r²SCAN+U predicts that NaCaNi2F7 (Imma) has a maximum local magnetic moment of 1.75 Bohr magnetons, a Js of 0.00 T and an E(lowest non-FM order) − E(FM) of -8 meV per magnetic atom.
DFT (PBE) predicts that Li2FeS2 (P2/m) has a maximum local magnetic moment of 2.97 Bohr magnetons, a Js of 0.00 T and an E(lowest non-FM order) − E(FM) of -97 meV per magnetic atom.
r2SCAN meta-GGA predicts that EuPd2P2 (I4/mmm) has a maximum local magnetic moment of 6.72 Bohr magnetons, a Js of 0.00 T and a magnitude of the spin polarisation of the Fermi-level density of states of 0.0 %.
DFT (PBE) predicts that BiCrOS2 (Pnma) has a maximum local magnetic moment of 2.29 Bohr magnetons, a Js of 0.00 T and an E(lowest non-FM order) − E(FM) of -20 meV per magnetic atom.
r2SCAN meta-GGA predicts that Hf2MnFe3 (P6_3/mmc) has a maximum local magnetic moment of 2.77 Bohr magnetons, a Js of 0.95 T, a magnitude of the spin polarisation of the Fermi-level density of states of 30 % and an E(lowest non-FM order) − E(FM) of 38 meV per magnetic atom.
r2SCAN meta-GGA predicts that CuOsF6 (R-3) has a maximum local magnetic moment of 1.22 Bohr magnetons, a Js of 0.34 T and an E(lowest non-FM order) − E(FM) of 9 meV per magnetic atom.
r2SCAN meta-GGA predicts that NiCrO(PO4) (Pnma) has a maximum local magnetic moment of 2.36 Bohr magnetons, a Js of 0.14 T and an E(lowest non-FM order) − E(FM) of -41 meV per magnetic atom.
r²SCAN+U+rVV10 predicts that SrMn2O4 (C222_1) has a maximum local magnetic moment of 3.29 Bohr magnetons, a Js of 0.00 T and an E(lowest non-FM order) − E(FM) of -21 meV per magnetic atom.
r²SCAN+rVV10 gives RbAgScF6 (I-4m2) (remark: the magnetic order is undecided) a maximum local magnetic moment of 0.63 Bohr magnetons, a Js of 0.08 T and an E(lowest non-FM order) − E(FM) of 0.0 meV per magnetic atom.
r2SCAN meta-GGA gives FeAg7O2 (R-3m) a maximum local magnetic moment of 3.81 Bohr magnetons, a Js of 0.00 T, a magnitude of the spin polarisation of the Fermi-level density of states of 0.0 % and an E(lowest non-FM order) − E(FM) of -35 meV per magnetic atom.
r2SCAN meta-GGA predicts that Y3Sc2Ge3 (P6_3/mcm) (remark: the magnetic order is undecided) has a maximum local magnetic moment of 0.15 Bohr magnetons, a Js of 0.04 T, a magnitude of the spin polarisation of the Fermi-level density of states of 19 % and an E(lowest non-FM order) − E(FM) of 3 meV per magnetic atom.
r2SCAN meta-GGA predicts that BaMn2SbAs (I4mm) has a maximum local magnetic moment of 4.00 Bohr magnetons, a Js of 0.00 T and an E(lowest non-FM order) − E(FM) of -364 meV per magnetic atom.
r²SCAN+U+rVV10 gives Cs2CrF4 (P2_1/c) (remark: the magnetic order is undecided) a maximum local magnetic moment of 3.00 Bohr magnetons, a Js of 0.00 T and an E(lowest non-FM order) − E(FM) of 0.0 meV per magnetic atom.
r²SCAN+rVV10 gives Mn2Cu5GeAs2 (I4/mmm) a maximum local magnetic moment of 3.85 Bohr magnetons, a Js of 0.00 T, a magnitude of the spin polarisation of the Fermi-level density of states of 0.0 % and an E(lowest non-FM order) − E(FM) of -123.3 meV per magnetic atom.
r2SCAN meta-GGA predicts that Li2Mn2OTe2 (Cmcm) has a maximum local magnetic moment of 3.70 Bohr magnetons, a Js of 0.00 T and an E(lowest non-FM order) − E(FM) of -161 meV per magnetic atom.
r²SCAN+U gives VSbO4 (I4_1md) a maximum local magnetic moment of 1.53 Bohr magnetons, a Js of 0.35 T and an E(lowest non-FM order) − E(FM) of 2 meV per magnetic atom.
r2SCAN meta-GGA predicts that KCo3O6 (P-31m) has a maximum local magnetic moment of 0.80 Bohr magnetons, a Js of 0.00 T and an E(lowest non-FM order) − E(FM) of -24 meV per magnetic atom.
r2SCAN meta-GGA gives PbOsO3 (Fd-3m) a maximum local magnetic moment of 0.81 Bohr magnetons, a Js of 0.00 T, a magnitude of the spin polarisation of the Fermi-level density of states of 0.0 % and an E(lowest non-FM order) − E(FM) of -93 meV per magnetic atom.
r2SCAN meta-GGA predicts that Na2EuTa2O7 (I4/mmm) has a maximum local magnetic moment of 6.70 Bohr magnetons, a Js of 0.00 T, a magnitude of the spin polarisation of the Fermi-level density of states of 0.0 % and an E(lowest non-FM order) − E(FM) of -5 meV per magnetic atom.
r2SCAN meta-GGA gives MnFeB (Ima2) a maximum local magnetic moment of 2.56 Bohr magnetons, a Js of 1.98 T, a magnitude of the spin polarisation of the Fermi-level density of states of 6 % and an E(lowest non-FM order) − E(FM) of 86 meV per magnetic atom.
r2SCAN meta-GGA predicts that Fe8C (I4/mmm) has a maximum local magnetic moment of 3.02 Bohr magnetons, a Js of 2.34 T, a magnitude of the spin polarisation of the Fermi-level density of states of 17 % and an E(lowest non-FM order) − E(FM) of 136 meV per magnetic atom.
r²SCAN+rVV10 predicts that Mn3SeS2 (Imm2) has a maximum local magnetic moment of 4.12 Bohr magnetons, a Js of 0.00 T and an E(lowest non-FM order) − E(FM) of -186 meV per magnetic atom.
r2SCAN meta-GGA predicts that OsO2 (C2/m) has a maximum local magnetic moment of 0.80 Bohr magnetons, a Js of 0.00 T, a magnitude of the spin polarisation of the Fermi-level density of states of 0.0 % and an E(lowest non-FM order) − E(FM) of -124 meV per magnetic atom.
r²SCAN+U gives FrTi2F6 (C2/c) a maximum local magnetic moment of 1.29 Bohr magnetons, a Js of 0.23 T and an E(lowest non-FM order) − E(FM) of 5 meV per magnetic atom.
PBE+D3 predicts that 1T-Gd2CBr2 (remark: the magnetic order is undecided) has a maximum local magnetic moment of 6.88 Bohr magnetons, a Js of 1.36 T and an E(lowest non-FM order) − E(FM) of 0.0 meV per magnetic atom.
r2SCAN meta-GGA predicts that LiMnAs (P4/nmm) has a maximum local magnetic moment of 4.03 Bohr magnetons, a Js of 0.00 T and an E(lowest non-FM order) − E(FM) of -421 meV per magnetic atom. In the lab, LiMnAs (P4/nmm) shows an ordered moment of 3.72 μB (for Mn, at 1.6 K, by neutron diffraction, on a powder).
DFT (PBE) gives GdMg7 (Cmcm) a maximum local magnetic moment of 7.18 Bohr magnetons, a Js of 0.00 T, a magnitude of the spin polarisation of the Fermi-level density of states of 0.0 % and an E(lowest non-FM order) − E(FM) of -8 meV per magnetic atom.
r²SCAN+rVV10 gives Tl2CuF4 (I4/mmm) (remark: the magnetic order is undecided) a maximum local magnetic moment of 0.74 Bohr magnetons, a Js of 0.00 T and an E(lowest non-FM order) − E(FM) of -1 meV per magnetic atom.
DFT (PBE) predicts that TiCl3 (R32) has a maximum local magnetic moment of 0.79 Bohr magnetons and a Js of 0.12 T.
r²SCAN+U predicts that Ca7Fe2O10 (I4/mmm) has a maximum local magnetic moment of 3.68 Bohr magnetons, a Js of 0.00 T and an E(lowest non-FM order) − E(FM) of -315 meV per magnetic atom.
r2SCAN meta-GGA predicts that AcNpO4 (C2/c) (remark: the magnetic order is undecided) has a maximum local magnetic moment of 1.78 Bohr magnetons, a Js of 0.25 T and an E(lowest non-FM order) − E(FM) of 0.0 meV per magnetic atom.
r²SCAN+U gives Mn2VO5 (C2/c) a maximum local magnetic moment of 3.41 Bohr magnetons, a Js of 1.26 T, a magnitude of the spin polarisation of the Fermi-level density of states of 100 % and an E(lowest non-FM order) − E(FM) of 12.8 meV per magnetic atom.